crystal; symmetry; system; experiment; theory; remark; volume per atom [Å3/atom]
UNa3O4; I4/mmm; -; -; r²SCAN+U; -; 13.2
InGa3Al4N8; R3m; -; -; MACE-MPA-0 (machine-learned potential); -; 11.6
Ge2SnPbC2; Pmm2; 2 + 2 superlattice; -; DFT-HSE06; doubtful: the cells may differ in a second way, such as a distortion that only some of them made, so their differences needn't come from the stated change; 20.0
Ni2SiO4 spinel; -; -; volume = 9.30 Å³/atom (293 K, diffraction); BLYP; -; 9.9
Fe3Hf2Si; P63/mmc; -; -; DFT-r2SCAN; -; 14.2
Ta2MoRe; Fm-3m; -; -; DFT-PBEsol; -; 16.1
Y2RuZnC; P4/mmm; +1% biaxial strain in the (100) plane; -; optPBE-vdW; -; 19.5
AuW; Pm-3m; -; -; DFT (LDA); -; 16.1
Ir2CuO5; Pmma; -; -; DFT-r2SCAN; -; 10.9
Ga2Co2Se5; P-3m1; -; -; r²SCAN+rVV10; -; 20.5
SnZn2SiP4; I-4; -; -; DFT-r2SCAN; -; 20.7
Tl4Sb2O5; Cm; -; -; DFT-r2SCAN; -; 23.7